Tables give the first ionization potential of Cl as 12.97 eV.

What is the first ionization potential of Ar? It is 15.76 eV.